Formula	Symmetry	Case	Method	Remark	Result	lab value
Bi5Ir2O12	C2/m	(001) surface, ending in Bi over 2 O	r2SCAN	-	vacuum work function 3.3 eV	-
Au2SbAsTe2	P1	-	r2SCAN+rVV10	without scattering by electrons; metallic, and in good metals electrons carry most of the heat; the lattice part leaves out scattering by electrons, so may be too high	a-axis lattice thermal conductivity at room temperature (r2SCAN, phonon BTE) 4.05 W m⁻¹ K⁻¹; b-axis lattice thermal conductivity at room temperature from the Boltzmann transport equation with r2SCAN 1.96 W m⁻¹ K⁻¹; κ$_{L}$ along c at room temperature (r2SCAN-BTE) 3.65 W m⁻¹ K⁻¹; isotope-pure κ$_{ph}$ at room temperature, averaged over directions (BTE, r2SCAN) 3.09 W m⁻¹ K⁻¹; highest principal lattice thermal conductivity (LTC) at room temperature from an r2SCAN phonon BTE calculation 4.95 W m⁻¹ K⁻¹	-
orthorhombic InTiF$_{5}$	Immm, #71	-	r2SCAN+U	-	volume 19 Å³ per atom	-
La3SnN	Pm-3m	-	r2SCAN+rVV10	-	shear elastic modulus 46.0 GPa; Young's modulus 115 GPa; Poisson's ratio (μ) 0.25; ρ 6.92 g/cm3; K 76.9 GPa; elastic anisotropy index Aᵁ 0.08	-
Y3Ru2	I4/mmm	-	r2SCAN+rVV10	-	lightness (L*) 75; color coordinate a* 2; CIELAB b* 6; chroma in the CIE L*a*b* colour space 6	-
Cs2CeCo2O6	R-3m	-	r2SCAN+U	-	V$_{zz}$(Cs) 3.71 ×10²¹ V/m²; Cs quadrupolar asymmetry parameter η$_{Q}$ 0.00; unsigned quadrupole coupling constant (QCC) of Cs 0.307 MHz; highest ν$_{NQR}$(Cs) 0.066 MHz; V$_{zz}$(Co) 9.04 ×10²¹ V/m²; Co quadrupolar asymmetry parameter η$_{Q}$ 0.00	-
rhombohedral ScIn$_{2}$CrS$_{6}$	R3, #146	-	r2SCAN and PBEsol+U	-	largest squared electromechanical coupling factor for thickness-shear vibration 1.2 %; maximum effective transverse piezoelectric coefficient e$_{31}$,f 0.46 C/m2; max. energy harvesting FoM 1.2 GPa	-
hexagonal MoRu$_{3}$	P$\bar{6}$m2, #187	-	r2SCAN	-	TCR at room temperature 0.37 % per K; resistivity ρ at T = 77 K 2.4 μΩ cm; 8 nm wire resistivity at room temperature along the best of three axes 22 μΩ cm; current-weighted average electron MFP ⟨ℓ⟩ at room temperature 4.0 nm; transport relaxation time τ$_{tr}$ (Drude model, 300 K) 5.5 fs; κ$_{e}$ (Wiedemann–Franz, 300 K) 41 W m⁻¹ K⁻¹	-
BaSn2	P6/mmm	-	PBEsol	-	volume 34 Å³ per atom	BaSn2 (P-3m1): volume = 34.65 Å³/atom (293 K, diffraction)
rhombohedral LiAlSnPbO$_{6}$	R3, #146	-	LDA (VWN)	-	calculated bandgap 1.3 eV	-
Sr3Au4In4	Immm	-	r2SCAN	-	stiffness matrix element C$_{44}$ 17.2 GPa; stiffness matrix element C$_{55}$ 14.7 GPa; stiffness matrix element C$_{66}$ 44.9 GPa	-
rhombohedral In$_{3}$Se$_{4}$	R$\bar{3}$m, #166	-	r2SCAN+rVV10+SOC	-	average DOS within approximately ±0.4 eV of the Fermi level 0.173 states/eV per atom	-
orthorhombic Na$_{2}$Pb$_{2}$(CO$_{3}$)$_{3}$	Amm2, #38	-	r2SCAN	-	V$_{zz}$(Pb) 3.25 ×10²¹ V/m²; Pb quadrupolar asymmetry parameter η$_{Q}$ 0.55	-
trigonal Cs$_{2}$LiRhH$_{6}$	P$\bar{3}$m1, #164	-	r2SCAN	-	bulk/shear modulus ratio 1.74; longitudinal speed of sound 2.87 km s⁻¹; S-wave velocity V$_{S}$ 1.64 km s⁻¹; Debye-averaged speed of sound 1.82 km s⁻¹; Debye temperature (Θ$_{D}$) 212 K; minimum lattice contribution to the thermal conductivity 0.52 W m⁻¹ K⁻¹	-
tetragonal Rb$_{4}$FeSbCl$_{12}$	P4/mmm, #123	-	r2SCAN+U+rVV10	-	avg. Bader charge (Rb) 0.88 e; avg. Bader charge (Fe) 1.69 e; avg. Bader charge (Sb) 2.34 e; avg. Bader charge (Cl) -0.63 e	-
hafnium nitride (100) (Fm$\bar{3}$m)/lutetium niobate (010) (C2/c) interface	-	-	r2SCAN+rVV10	this method failed a lab check: work of separation	work of separation (WoS) 1.61 J/m²	-
orthorhombic CuInHfS$_{4}$	Imma, #74	-	r2SCAN	-	rms displacement of Cu along the a axis at 298 K 0.112 Å; rms displacement of Cu along the b axis at 298 K 0.118 Å; rms thermal displacement of Cu atoms parallel to c at 298 K 0.113 Å; rms displacement of In along the a axis at 298 K 0.102 Å; rms displacement of In along the b axis at 298 K 0.090 Å; rms thermal displacement of In atoms parallel to c at 298 K 0.120 Å	-
AgAuF5	P-1	-	HSE06	-	high-frequency dielectric constant 3.48; refraction index 1.86; birefringence Δn 0.595; sub-bandgap reflectance 0.091; electronic polarizability 11.6 Å³ per formula unit	-
tetragonal Cd$_{2}$SnSiP$_{4}$	I$\bar{4}$, #82	electrons	HSE06+SOC	-	(S²σ/τ)_max at room temperature subject to abs(S) ≥ 100 μV/K 2.0 ×10¹⁰ W/(m K² s); (S²σ/τ)_max at T = 600 K subject to abs(S) ≥ 100 μV/K 37 ×10¹⁰ W/(m K² s)	-
indium oxide (110) (Ia$\bar{3}$)/carbon(110) (Fd$\bar{3}$m) heterostructure	-	-	r2SCAN+rVV10 with HSE06 band edges	-	valence-band offset (film minus the substrate) -1.11 eV; conduction-band offset (film minus the substrate) -3.81 eV	-
orthorhombic MgTiN$_{2}$	Pnma, #62	-	HSE06	-	calculated direct gap E$_{g}$^dir 1.65 eV; calculated band gap in the presence of spin-orbit coupling 1.65 eV	-
tetragonal CaFeNiAs$_{2}$	I$\bar{4}$m2, #119	-	r2SCAN	-	unsigned quadrupole coupling constant (QCC) of As 71.7 MHz; highest ν$_{NQR}$(As) 36.8 MHz	-
Zr2RuSi2	C2/m	-	r2SCAN	-	stiffness matrix element C$_{11}$ 292 GPa; stiffness matrix element C$_{12}$ 139 GPa; stiffness matrix element C$_{13}$ 74.7 GPa; stiffness matrix element C$_{22}$ 250 GPa; stiffness matrix element C$_{23}$ 115 GPa; stiffness matrix element C$_{33}$ 324 GPa	-
orthorhombic C$_{2}$H$_{7}$N$_{3}$O$_{3}$	Pna2$_{1}$, #33	-	r2SCAN+rVV10	-	ΔE$_{hull}$ 269 meV atom⁻¹; crystal binding energy relative to isolated atoms 4.10 eV per atom; ρ 1.68 g/cm3	-
monoclinic LiPbLuSe$_{3}$	C2/m, #12	-	r2SCAN	-	Pb 6s orbital occupancy per atom 1.9; occupied Pb 6s band center relative to the valence band maximum -7.23 eV; Pb 6p orbital occupancy per atom 1.5; Lu 5d orbital occupancy per atom 1.9; Lu 4f orbital occupancy per atom 14; occupied Lu 4f band center relative to the valence band maximum -4.57 eV	-
NbTi2Ru3	P4/mmm	-	PET-OMAD-S (machine-learned potential)	-	min. optical phonon freq. at Γ (imag. as negative) 103.7 1/cm	-
triclinic Ba$_{6}$Ti$_{2}$Nb$_{10}$Si$_{8}$O$_{51}$	P1, #1	-	HSE06	-	calculated band gap in the presence of spin-orbit coupling 4.32 eV	-
Sn2O3	C2/m	-	r2SCAN+rVV10	-	volume 16 Å³ per atom	-
triclinic C$_{8}$H$_{14}$ClGaN$_{6}$S$_{2}$	P$\bar{1}$, #2	hydrogen vacancy, site 2i at 0.22 0.23 0.76, in equilibrium with the phases into which the crystal would decompose	r2SCAN+rVV10 with HSE06 band edges	-	energy of formation for net charge +1 with the electron chemical potential at the VBM 0.70 eV; energy of formation for net charge 0 with the electron chemical potential at the VBM 0.83 eV; energy of formation for net charge -1 with the electron chemical potential at the VBM 2.71 eV	-
SrGe4O9	P321	holes	r2SCAN+SOC	The holes are so heavy that they may hop rather than move in bands, which the calculation assumes	thermopower S with 1e+18 carriers/cm³ at 600 K 830 uV/K; thermopower S with 1e+19 carriers/cm³ at 600 K 631 uV/K; thermopower S with 1e+20 carriers/cm³ at 600 K 433 uV/K; thermopower S with 1e+21 carriers/cm³ at 600 K 231 uV/K	-
monoclinic Be$_{2}$Mg$_{2}$Se$_{3}$S	Cm, #8	-	r2SCAN	-	min. optical phonon freq. at Γ (imag. as negative) 65.44 1/cm; mean clamped-ion dielectric constant 4.795; static refractive index n(0) averaged over directions 2.190	-
amorphous 82.8SiO$_{2}$·7.5K$_{2}$O·9.7MgO	-	-	r2SCAN+rVV10	a learned potential made the glass; the cells have voids	harmonic phonon specific heat at 100 K 0.292 J/(g K); harmonic phonon specific heat at 150 K 0.439 J/(g K); harmonic phonon specific heat at 200 K 0.559 J/(g K); harmonic phonon specific heat at 250 K 0.659 J/(g K); harmonic phonon specific heat at room temperature 0.743 J/(g K); harmonic phonon specific heat at 400 K 0.869 J/(g K)	-